With r²SCAN+D4, we obtain for the (001) facet of bismuth bromide BiBr₃ (C2/m) a surface energy of 0.1 J/m².

With rigid-ion Morse (force field), we obtain for the calcium zinc oxide CaZnO₂ (I4₁/amd) (remark: without LO-TO splitting) a highest zone-center phonon frequency of 609 cm⁻¹.

With DFT-r2SCAN, we obtain for CrMnAs (R-3m) a density of 5.68 g/cm³ and a cohesive energy of 3.45 eV/atom.

Calculations on the Ba-Ag-Bi compound BaAgBi (P4/nmm) with DFT-HSE06 yield a theoretical band gap of 0.0 eV.

Calculations on the zirconium tin sulfide ZrSnS₄ (I4̄) with AM05 (remark: doubtful) yield a hole mass (harmonic mean over directions) of 1.252 m_e.

With DFT-r2SCAN, we obtain for Rb₂Br₃ClF₂ (R3m) a net magnetic moment of 0.0 μB per atom.

Calculations on CaCAs₂ (R3̄m) with DFT-PBEsol yield a lowest optical phonon at the zone centre (negative if imaginary) of 90.27 cm⁻¹.

With Boltzmann equation in PET-MAD (on a structure that the potential relaxed and DFT didn't), we obtain for the lutetium niobium nitride LuNbN₂ (P6₃/mmc) (temperature: 300) a free path beyond which half of the heat is carried at 300 K by the Boltzmann equation in a learned potential of 125.9 nm.

Calculations on the Sc-Au compound ScAu₄ (I4/m) (element: Au) with r²SCAN, with a core hole yield a mean Au 4f7/2 binding energy with a core hole of 84.36 eV and a range of the Au 4f7/2 binding energies over the sites of 0.00 eV.

Calculations on TiMnRuIr (F-43m) with r²SCAN+rVV10 yield a density of 11.66 g/cm³, a cohesive energy of 6.29 eV/atom and a states at Fermi level of 0.845 per eV per atom.

Calculations on RaSrSi (Pnma) (gap: own, wavelength: 589, thickness: 500) with DFT-r2SCAN yield a theoretical height of the onset of absorption above the band gap of 0.04 eV, a theoretical Kane energy of the transition across the least direct gap of 0.98 eV, a spread of the onset of absorption between polarisations of 0.54 eV, an absorption coefficient at 589 nm of 51.14 per μm, a limiting solar efficiency of a film 500 nm thick of 7.7 % and a refractive index at 589 nm of 3.77.

Calculations on hexagonal BN with rev-vdW-DF2 yield a formation energy of -1.3 eV per atom. In the lab, it shows a formation enthalpy of -60.2 kcal/mol (hexagonal, 298 K, fluorine combustion calorimetry).

With r²SCAN+rVV10, we obtain for the potassium fluoride KF₂ (I4/mmm) a density of 2.54 g/cm³, an energy above competing phases of 31 meV/atom and a cohesive energy of 2.96 eV/atom.

With DFT-r2SCAN, we obtain for Sc2Ni4CdPb (P4/mmm) a volume of 15 Å³ per atom.

Calculations on the cadmium tin telluride Cd₃SnTe (P3m1) with r²SCAN+rVV10 yield a formation energy of -0.1 eV per atom.

Calculations on 1T-PdTe₂ (at 0.5 GPa) with DFT-PBEsol yield a bulk modulus of 73 GPa. As measured, PdTe2 (trigonal layered CdI2-type, P-3m1) has a bulk modulus of 59 GPa (powder, 300 K, high-pressure XRD).